Computed values

| Compound | Symmetry | Case | Method | Remark | Result | measured |
|---|---|---|---|---|---|---|
| Ti5Al2C3 | R-3m | - | DFT (r2SCAN) | without LO-TO splitting | highest Γ-point phonon frequency 673 cm⁻¹ | - |
| RbTlRe2O8 | P-3m1 | - | hybrid DFT (HSE06) | - | calculated E_gap 4.76 eV | - |
| SrCuP2 | Fmm2 | - | DFT (r2SCAN) | - | spectral position of the reflectivity minimum 460 nm; dip reflectance 30 % | - |
| Ca2Ag2Al | Immm | - | DFT (r2SCAN) | - | Vzz at the Ca nucleus -0.89 ×10²¹ V/m²; asymmetry parameter η of the Ca EFG tensor 0.92; size of the Ca NMR quadrupolar coupling CQ 0.881 MHz; highest NQR transition frequency for Ca 0.172 MHz; Vzz at the Ag nucleus 12.7 ×10²¹ V/m²; asymmetry parameter η of the Ag EFG tensor 0.23 | - |
| ZrNiGa2 | I4mm | - | DFT (r2SCAN) | - | mean Zr Bader volume 14.2 Å³; mean Ni Bader volume 14.7 Å³; mean Ga Bader volume 16.0 Å³ | - |
| BaYSn2 | P4/mmm | - | DFT (r2SCAN) | - | spectral position of the reflectivity minimum 540 nm; dip reflectance 43 % | - |
| CsLaTe2 | R3m | +2.4% [11-20] uniaxial strain, lateral dimensions fixed | DFT (r2SCAN) | - | calculated direct band gap 2.538 eV | - |
| Nb3TiC2Sn2 | P3m1 | neutral C vacancy (next to 6 Nb), 32-atom cell | hybrid DFT (HSE06) | - | D(E) averaged from about 0.4 eV below to about 0.4 eV above EF 0.426 states/eV per atom | - |
| (101)-oriented SmMg2H7 surface | P4_12_12 | top layer H, then 2 H, from the bulk band edges | DFT (r2SCAN) | 4f levels left out | CBM depth below vacuum 2.91 eV | - |
| Na2CuP | Cmcm | - | hybrid DFT (HSE06) | - | calculated lowest direct bandgap 1.49 eV; calculated Eg^SOC 1.32 eV | - |
| HgRh2Se4 | Fd-3m | interstitial Rh | r²SCAN with HSE06 band edges | - | (0/+1) thermodynamic transition level above the valence band edge 0.94 eV; (0/+1) thermodynamic transition level below the conduction band edge 0.01 eV | - |
| CuCrTiS4 | Ima2 | - | DFT (r2SCAN) | - | 3p-projected electron count per S site in the occupied bands 4.7; DOS-weighted average of E − EF over occupied S 3p states -3.75 eV | - |
| (001)-oriented Ba4TeSe2S surface | Imma | top layer Ba2SeS, then Ba2TeSe, from the bulk band edges | r²SCAN+rVV10 | - | E_vac − E_VBM 4.20 eV | - |
| LaY3Co2 | C2/m | - | DFT (r2SCAN) | - | nearest-neighbour Co–Co distance 2.32 Å; nearest-neighbour La–Co distance 2.74 Å; nearest-neighbour Y–Co distance 2.79 Å | - |
| BaCa2Si3O9 | P-1 | - | DFT (r2SCAN) | - | convex hull distance ΔE_hull 0.0 meV/atom; E_coh 6.33 eV/atom; density 3.71 g cm⁻³ | density 3.67 g/cm³ (walstromite, natural, specific gravity) |
| (011)-oriented LiSr2Ga7 surface | C222 | - | DFT (r2SCAN) | - | E_surf 0.80 J/m2 | - |
| In2SnS | I-42d | holes | HSE06 + spin-orbit coupling | - | (S²σ/τ)_max at room temperature 10 ×10¹⁰ W/(m K² s); (S²σ/τ)_max at T = 600 K 30 ×10¹⁰ W/(m K² s); (S²σ/τ)_max at T = 900 K 48 ×10¹⁰ W/(m K² s) | - |
| Eu3Al2P4 | C2/c | (001) surface, ending in Al over P and, on the other side, ending in Eu over Al | DFT (r2SCAN) | - | average surface formation energy 0.78 J/m2; azimuthally averaged mean surface stress (tensile > 0) 0.6 N/m | - |
| ZrTe2 | P-3m1 | - | r²SCAN, intrinsic part, bands filled at 300 K | - | σSH (r2SCAN, spin ∥ spin current) 43 ħ/e S/cm; σSH (r2SCAN) -50 ħ/e S/cm | - |
| (010)-oriented In4GaTe3Se2 surface | R3m | slab thickness = 8.4 Å | hybrid DFT (HSE06) | - | calculated E_gap 0.00 eV | - |
| NbN | Pm-3m | - | DFT (r2SCAN) | - | mean atomic volume 12.7 A^3/atom | NbN (Fm-3m): volume 10.57 Å³/atom (diffraction) |
| C6H16N2O6P2Pb | C2/c | - | r²SCAN+rVV10 | - | Vzz at the P nucleus 3.37 ×10²¹ V/m²; asymmetry parameter η of the P EFG tensor 0.61 | - |
| stannite Cu2ZnSnSe4 | - | - | hybrid DFT (HSE06) | - | calculated gap between the highest occupied and lowest unoccupied levels 0.750 eV | - |
| Mg6Te5Se | C2/m | - | hybrid DFT (HSE06) | - | magnetization M 0.00 Bohr magnetons per atom | - |